First-principles data

Within r²SCAN, BaNi$_2$Ga in P6$_3$/mmc, no. 194 is found to have a resistivity × MFP, worst axis of 64.3 ×10⁻¹⁶ Ω m².
Ag$_3$PS$_4$ in P$\bar{4}$3m, no. 215 was studied in LDA, where its lowest Γ-point phonon frequency excluding acoustic modes (imaginary reported as negative) equals 20.83 cm-1.
Within r²SCAN, D03 Fe$_3$Ga is found to have an ε″ (interband, 0.5 eV) of 12, an ε″ (interband, 0.75 eV) of 12, an ε″ (interband, 1 eV) of 16, an ε″ (interband, 1.25 eV) of 15, an ε″ (interband, 1.5 eV) of 21 and an ε″ (interband, 2 eV) of 19.
Within r²SCAN, La$_3$Ru$_3$Zn$_8$ in Immm, no. 71 is found to have a density of states at the Fermi level of 0.51 per eV per atom.
The (110) surface of Rb2Mn3O4 in C2/c (ending in Rb over O, from the bulk band edges) was studied in r2SCAN+U, where its VBM depth below vacuum equals 1.9 eV.
the C-terminated molybdenum monocarbide (0001)/silver(001) interface was studied in r2SCAN+rVV10, where its ideal work of separation (W$_{sep}$) equals 2.74 J/m^2, its adhesion energy W$_{ad}$ (capped at twice the metal's surface energy) equals 2.59 J/m^2, its contact angle equals 0 ° and its interface distance d$_{int}$ equals 1.68 Å.
Fe$_2$ScIrO$_6$ in P$\bar{3}$m1, no. 164 was studied in r²SCAN, where its magnetization allowing for noncollinear spins equals 0.00 T and its resultant moment per magnetic site with spin orientations relaxed equals 0.00 Bohr magnetons.
Within r2SCAN+SOC, K2Cu(SeO4)2 in P-1 is found to have a spin magnetization of 0.05 T.
Within r²SCAN, AlB2-type NbB$_2$ is found to have a bulk elastic modulus of 296 GPa.
Within r²SCAN, the (111) facet of In$_3$S$_4$ in Fd$\bar{3}$m, no. 227 (half a plane of In termination above In and 3 S) is found to have an outward displacement of the outermost In atoms relative to the slab centre of 0.16 Å.
Bi$_2$O$_2$Se in I4/mmm, no. 139 (at 7.5 GPa) was studied in PBEsol, where its volume per atom equals 17 Å³/atom. In experiments on Bi2O2Se (I4/mmm) at ambient pressure, the volume is 18.49 Å³/atom (diffraction).
ZrSnO$_4$ in Cmmm, no. 65 was studied in r²SCAN, where its D$_{calc}$ equals 6.056 g cm⁻³, its average nearest-neighbour interatomic distance equals 2.074 Å, its a-axis lattice constant equals 6.799 Å, its lattice constant b equals 6.866 Å, its lattice parameter c equals 3.218 Å and its average nearest-neighbor distance at the 6-coordinate Zr site equals 2.098 Å.
Co2RuGa3 in P4/mmm was studied in r²SCAN, where its log-log slope of magnetic moment versus volume equals 4.75 and its bulk modulus equals 179 GPa.
Rh$_4$Ge in Cmmm, no. 65 was studied in r²SCAN, where its volume per atom equals 15 Å³/atom.
C$_{14}$H$_{20}$N$_2$O$_{10}$ in P$\bar{1}$, no. 2 was studied in r2SCAN+rVV10, where its B/G ratio equals 1.73, its longitudinal sound velocity equals 4.17 km/s, its transverse speed of sound equals 2.38 km/s, its average sound velocity equals 2.65 km/s, its Debye temperature (Θ$_D$) equals 388 K and its κ$_L$,min equals 1.2 W/m·K.
CaCe3Se4 in Cmmm was studied in SevenNet-0 (machine-learned potential), where its lowest Γ-point phonon frequency excluding acoustic modes (imaginary reported as negative) equals 53.08 cm-1.
Within r2SCAN+rVV10 with HSE06 band edges, a film of tetragonal Hf$_3$Ge$_2$(110) on rhombohedral zinc metatitanate (10$\bar{1}$4) (remark: this method failed a lab check: a barrier's change between two metals on one substrate) is found to have an n-type Schottky barrier height of 0.83 eV and a p-type Schottky barrier height of 3.94 eV.
AgCr$_4$SnSe$_8$ in F$\bar{4}$3m, no. 216 was studied in r2SCAN+SOC, where its μ$_{orb}$ of Ag (spins ∥ a) equals 0.004 Bohr magnetons and its μ$_{orb}$ of Cr (spins ∥ a) equals -0.006 Bohr magnetons.
Within r²SCAN, Sc$_3$Nb in Pmm2, no. 25 is found to have a log-log slope of magnetic moment versus volume of 1.39 and a bulk modulus of 77.6 GPa.
Neutral interstitial lithium in SrBi$_2$HfO$_6$ in R3, no. 146 (30-atom cell) was studied in r²SCAN, where its largest displacement of a host atom equals 0.933 Å.
Ba$_6$Ge$_2$ON in Fm$\bar{3}$m, no. 225 was studied in r2SCAN+rVV10, where its mean Bader atomic volume of barium equals 29.0 Å3, its mean Bader atomic volume of germanium equals 52.1 Å3, its mean Bader atomic volume of oxygen equals 15.8 Å3 and its mean Bader atomic volume of nitrogen equals 18.0 Å3.
Within r²SCAN, SrAu$_5$ in F$\bar{4}$3m, no. 216 is found to have a plasma frequency of 4.35 eV, a root mean square (RMS) electron velocity on the Fermi surface of 7.76 ×10⁵ m/s and a ρλ of 21.3 ×10⁻¹⁶ Ω m².
C$_{24}$H$_{24}$MnN$_6$O$_4$ in P$\bar{1}$, no. 2 was studied in r2SCAN+rVV10, where its largest sphere-integrated spin magnetic moment equals 4.20 Bohr magnetons.
Na$_4$SrP$_2$ in R$\bar{3}$m, no. 166 was studied in TASK, where its m$_h$* (harmonic average over directions) equals 0.893 m0.